trigonal CdMgSe2 (space group P3m1) was studied in HSE06 hybrid DFT, where its computed band gap equals 2.0 eV.
Within r²SCAN+rVV10 with HSE06 band edges, a tetragonal Mo2N(100)/cubic ZnS(110) Schottky contact (remark: this method failed a lab check: a barrier's change between two metals on one substrate) is found to have an n-type Schottky barrier of 1.16 eV and a p-type Schottky barrier of 2.24 eV.
Within r²SCAN+rVV10, monoclinic AgScSrTe3 (space group P21/m) is found to have a modulus of rigidity (G) of 19.0 GPa, a Young modulus of 49.3 GPa, a Poisson's ratio ν of 0.30, a ρ of 5.89 g/cm³, a B of 39.7 GPa and a universal anisotropic index of 2.4.
monoclinic Cd2Mg2STe3 (space group Cm) ((001)-plane biaxial strain: -3.6%) was studied in GGA-PBEsol, where its lowest optical phonon frequency at Γ (imaginary shown as negative) equals 25.53 cm^-1.
Within r2SCAN meta-GGA, a (100) slab of monoclinic FNZr (space group P21/c) (outermost layer F, subsurface Zr, from the bulk band edges) is found to have a surface IP of 8.0 eV.
A neutral B interstitial (B_i) in rhombohedral CoHf2V3 (space group R-3m) (24-atom simulation cell, with respect to the elemental phases) was studied in r2SCAN meta-GGA, where its defect formation enthalpy ΔH_f equals 0.3 eV.
tetragonal MgMnO8Se2 (space group I-4m2) was studied in r²SCAN+U, where its band-gap shift per unit pressure equals -48.6 meV/GPa, its computed ∂E_g/∂(ln V) equals 4.23 eV, its computed a_V (lowest direct gap) equals 4.32 eV, its logarithmic derivative of the magnetic moment with respect to volume equals 0.05 and its B equals 87.0 GPa.
Experimentally, Si2W (I4/mmm) has a highest zone-centre phonon of 450 cm⁻¹ (film, Raman scattering). Within r2SCAN meta-GGA, C40 Si2W (remark: without LO-TO splitting) is found to have a maximum zone-center phonon frequency (no LO-TO splitting) of 421 cm^-1.
Within r2SCAN meta-GGA, Rh4SnSb3 (space group Pm) is found to have a modulus of rigidity (G) of 62.0 GPa, a Young modulus of 163 GPa, a Poisson's ratio ν of 0.31, a ρ of 10 g/cm³, a B of 144 GPa and a universal anisotropic index of 1.1.
Within r2SCAN meta-GGA, Mg2HgO3 (space group P-3m1) is found to have a magnetic moment per atom of 0.0 μB/atom.
monoclinic Al2O3(100) deposited on cubic InP(110) was studied in r²SCAN+rVV10 with HSE06 band edges, where its valence-band edge of Al2O3 above that of InP equals -2.17 eV and its conduction-band edge of Al2O3 above that of InP equals 3.09 eV.
Within r2SCAN meta-GGA, orthorhombic Hf3RhSi3 (space group Cmcm) is found to have a n(Hf 5d) per atom summed over filled states of 3.2, a DOS-weighted average of E − E_F over occupied Hf 5d states of -2.50 eV, a n(Rh 4d) per atom summed over filled states of 8.3, a DOS-weighted average of E − E_F over occupied Rh 4d states of -3.46 eV, a n(Si 3p) per atom summed over filled states of 2.9 and a DOS-weighted average of E − E_F over occupied Si 3p states of -4.06 eV.
Within vdW-DF2, hexagonal NiSn (space group P6/mmm) is found to have a lowest optical phonon frequency at Γ (imaginary shown as negative) of 62.89 cm^-1.
orthorhombic Cu3Ni (space group Cmmm) was studied in r2SCAN meta-GGA, where its real part of the dielectric function at 633 nm equals -13 and its absorptive part ε_2 of the complex permittivity for 633 nm light equals 18.
CdCN2 (space group R-3m) was studied in GGA-PBEsol, where its bulk modulus equals 98 GPa.
monoclinic AgAu2Ba8Ir (space group P2/m) was studied in r2SCAN meta-GGA, where its electric field gradient V_zz at Ag equals 3.50 ×10²¹ V/m² and its Ag quadrupolar asymmetry parameter η_Q equals 0.66.